Computed values

Crystal; Space group; Case; Functional; Volume [Å³ per atom]; expt.
NiBr2; Pnnm; without spin polarization; r2SCAN+rVV10; 25.2; NiBr2 (R-3m): volume 24.21 Å³/atom (diffraction)
L10 AuCu; P4/mmm; -; GGA-PBEsol; 14.2; volume 14.39 Å³/atom (diffraction)
ThTaN3; R3c; -; r²SCAN; 13.3; -
NaCl-type LaP; -; -; HSE; 27.7; volume 27.34 Å³/atom (diffraction)
RbO3Br; R3m; +0.5% biaxial strain in the (0001) plane; GGA-PBEsol; 17.7; -
1T-TiS2; -; -; optB86b-vdW; 18.8; volume 18.96 Å³/atom (diffraction)
CsLuZnSe3; Cmcm; -; r2SCAN+rVV10; 28.7; -
CdHgSe2; P-4m2; -0.5% (001) biaxial strain; GGA-PBEsol; 28.6; -
SrAlSiH; P3m1; -1.5% biaxial strain in the (0001) plane; GGA-PBE; 18.8; -
CaYNiH5; I4mm; -; r²SCAN; 9.9; -
K2Al2As2O7; P-3m1; -; r2SCAN+rVV10; 16.0; -
CdB2O3F2; P31m; -; r2SCAN+D4; 9.2; -
Sc2ZrReC4; Immm; -; r2SCAN+rVV10; 11.8; -
epsilon-FeSi-type NiSi; -; -; PET-MAD-S 1.6 (machine-learned potential); 11.2; NiSi (Pnma): volume 12.09 Å³/atom (diffraction)
Ir; -; -; GGA-PBEsol; 14.0; volume 14.15 Å³/atom (diffraction)
fluorite ThO2; -; -; r2SCAN+rVV10; 14.5; volume 14.57 Å³/atom (diffraction)
CdZnSe2; P-4m2; at 2 GPa; PET-OMat-S (machine-learned potential); 25.7; -
CaLuPd6Ge; R3m; -; r²SCAN; 17.7; -
MgCd3Te4; P-43m; -; r2SCAN+rVV10; 34.2; -
LiBaF3; Pm-3m; +2% axial strain in the [001] direction; GGA-PBEsol; 12.5; -
SrRh2P2; I4/mmm; -; MACE-MPA-0 (machine-learned potential); 19.0; -
Nd2SbO2; I4/mmm; -; GGA-PBE; 21.6; -
CeSi2; I41/amd; -; r²SCAN; 20.3; -
BaGe; Cmcm; -; PET-OMat-S (machine-learned potential); 34.1; volume 32.45 Å³/atom (diffraction)
RhTeI; C2/m; -; r2SCAN+rVV10; 28.2; -
Mg2STe; P-4m2; -; PET-OMAD-S+D3(BJ) (machine-learned potential); 26.5; -
CsAgTe; Cmcm; -; r2SCAN+rVV10; 40.8; -
Ti2AlC MAX phase; -; +1% (0001) biaxial strain; r²SCAN; 14.1; -
PbZr(PO4)2; I-4m2; -; r²SCAN; 12.3; -
PbSCl; C2/m; -; r2SCAN+rVV10; 27.7; -
zinc-blende BeSe; F-43m; at 10 GPa; DFT-LDA; 15.0; -
Pb2BiF4; R3m; -; r2SCAN+rVV10; 20.2; -